Ca2MgAuN (P4/mmm) | HSE06 | ΔHf: -0.6 eV/atom
strontium ruthenium oxide (Sr4RuO6) (R-3c) | r²SCAN | ΔHf: -2.6 eV/atom
ferroelectric lithium niobate (R3c) | r²SCAN+rVV10 | ΔHf: -2.8 eV/atom; vs measured: formation enthalpy -1342 kJ/mol (rhombohedral, powder, 298 K, oxide melt solution calorimetry with thermochemical cycle)
calcium cadmium phosphide (CaCd2P2) (P-3m1) | HSE06 | ΔHf: -0.7 eV/atom
intermetallic Pt4CuAu (P4/mmm) | r²SCAN | ΔHf: 0.0 eV/atom
GaCrGeS5 (P1) | r²SCAN+rVV10 | ΔHf: -0.7 eV/atom
hafnium titanium zirconium nitride (Hf2Ti3ZrN6) (P-3m1) | PET-MAD-S 1.6 (machine-learned potential) | ΔHf: -1.9 eV/atom
Sc2GaN3 (P2/m) | r²SCAN | ΔHf: -1.5 eV/atom
sodium magnesium arsenide (NaMgAs) (F-43m) | r²SCAN | ΔHf: -0.7 eV/atom
intermetallic TiAuIn (P6_3/mmc) | TM | ΔHf: -0.3 eV/atom
Y2Ru5SiB2 (P4/mbm) | r²SCAN | ΔHf: -0.6 eV/atom
Mo2C (dimolybdenum carbide) (Pbcn) | r²SCAN | ΔHf: -0.1 eV/atom; vs measured: formation enthalpy -52.3 kJ/mol (orthorhombic, 298 K)
yttrium copper telluride (Y2Cu2Te) (P-6m2) | HSE06 | ΔHf: -0.8 eV/atom
intermetallic LaAu (P6_3/mmc) | BEEF-vdW | ΔHf: -0.7 eV/atom
La3Sb3N (C2/m) | r²SCAN+rVV10 | ΔHf: -1.3 eV/atom
titanium selenide (Ti2Se3) (R-3c) | r²SCAN | ΔHf: -1.3 eV/atom
Cu2Cd0.75Fe0.25GeSe4 (I-42m), substitutionally disordered alloy | r²SCAN | ΔHf: -0.4 eV/atom
intermetallic Ti2Ag (I4/mmm) | RPBE | ΔHf: -0.1 eV/atom; vs measured: formation enthalpy -6.901 kJ/mol (powder, direct synthesis calorimetry)
B1 cadmium sulfide | r²SCAN+rVV10 | ΔHf: -0.7 eV/atom; vs measured: CdS (ZnS type): formation enthalpy -162 kJ/mol
Ca4Au2AsP (P2/m) | PBEsol | ΔHf: -0.9 eV/atom
HfMnAl5 (P4/mmm) | r²SCAN | ΔHf: -0.3 eV/atom
intermetallic Mg14CrSn (Amm2) | r²SCAN | ΔHf: 0.0 eV/atom
copper nickel protactinium oxide (Cu2NiPaO6) (C2/c) | r²SCAN+U | ΔHf: -1.9 eV/atom
C10H8Br2F2Sb2Pt (P-1) | r²SCAN (remark: doubtful: it includes the strain energy of another functional's geometry) | ΔHf: -0.1 eV/atom